Computed values

When zinc fluoroberyllate (space group I41/a) is calculated with r2SCAN, the D_calc is 4.41 g/cm³ and the E_coh is 4.44 eV per atom. We ran r2SCAN on a neutral Sb-on-Al antisite (site 7 of 7) in Al7As2Sb5 (space group P1) (42-atom cell) (remark: doubtful) and found that its net magnetic moment of the simulation cell (spin only) is 0.220 μ_B and its maximum local spin moment is 0.038 μ_B. We ran r2SCAN on CaLaSn2 (space group Amm2) and found that its real permittivity ε′ at 633 nm is 6.7 and its imaginary relative permittivity (2nk) at 633 nm is 16. We ran r2SCAN+rVV10 on Rb5NaBi2 (space group P63/mmc) and found that its mean net atomic charge of Rb from Bader analysis is 0.68 e, its mean net atomic charge of Na from Bader analysis is 0.68 e and its mean net atomic charge of Bi from Bader analysis is -2.03 e. We ran SevenNet-0 (machine-learned potential) on CuAuSn2Sb2 (space group P-4m2) and found that its V/N is 25.1 Å^3/atom. We ran r2SCAN on Zr4TiSiSb2 (space group I4/mcm) and found that its interband ε_2 averaged over 800–2500 nm is 37. We ran MACE-MPA-0+D3(BJ) (machine-learned potential) on calcium thioaluminate (space group I422) and found that its softest optical mode frequency at q = 0 (negative if unstable) is 79.56 cm-1. We ran r2SCAN on HfNb3Mo2 (space group P4/mmm) and found that its plasma frequency ω_p is 5.64 eV, its Fermi velocity v_F (rms) is 4.48 ×10⁵ m/s, its ρ_0λ product is 7.72 ×10⁻¹⁶ Ω m², its minimum plasma frequency is 4.13 eV, its highest plasma frequency ω_p in any direction is 6.26 eV and its best-axis ρλ is 6.24 ×10⁻¹⁶ Ω m². When Na2Sn2S3 (space group Cm) is calculated with r2SCAN+rVV10, the d_NN(Sn–S) is 2.52 Å and the d_NN(Na–S) is 2.70 Å. When MgPd6In5 (space group Cmmm) is calculated with r2SCAN, the Im ε_inter at ħω = 0.5 eV is 32, the Im ε_inter at ħω = 0.75 eV is 7.8, the Im ε_inter at ħω = 1 eV is 3.2, the Im ε_inter at ħω = 1.25 eV is 1.8, the Im ε_inter at ħω = 1.5 eV is 1.3 and the Im ε_inter at ħω = 2 eV is 3.0. Measurements on Fe3S4 (R-3m) find a volume of 17.13 Å³/atom (diffraction). We ran PET-OMat-S (machine-learned potential) on triiron tetrasulfide (space group C2/m) and found that its V/N is 13.5 Å^3/atom. We ran r2SCAN with HSE06 band edges on the Ag_{Ba} defect in BaAg2O2 (space group I41/amd) (in equilibrium with the phases into which the crystal would decompose) (remark: further charges may be stable) and found that its E_f(q = -1, E_F = E_VBM) is 1.79 eV, its E_f(q = -2, E_F = E_VBM) is 4.76 eV and its E_f(q = -3, E_F = E_VBM) is 7.57 eV. When Li4Ge (space group P213) is calculated with HSE06, the theoretical direct band gap is 0.83 eV and the theoretical band gap in the presence of spin-orbit coupling is 0.43 eV. When Al2(CN2)3 (space group R-3c) is calculated with r2SCAN (remark: without LO-TO splitting), the highest optical phonon frequency at Γ is 2316 cm-1. When C14H14Cu2I2N4 (space group P-1) is calculated with r2SCAN+rVV10, the elastic stiffness constant C24 is 1.8 GPa, the elastic stiffness constant C25 is -5.6 GPa, the elastic stiffness constant C26 is 2.7 GPa, the elastic stiffness constant C34 is -1.8 GPa, the elastic stiffness constant C35 is 10.3 GPa and the elastic stiffness constant C36 is -1.6 GPa. When NaNdFeWO6 (space group P21) is calculated with r2SCAN+U, the shear modulus of elasticity is 53.7 GPa, the E is 142 GPa, the Poisson's ratio ν is 0.32, the D_calc is 6.89 g/cm³, the bulk modulus under hydrostatic loading is 132 GPa and the universal anisotropy index A^U is 0.17.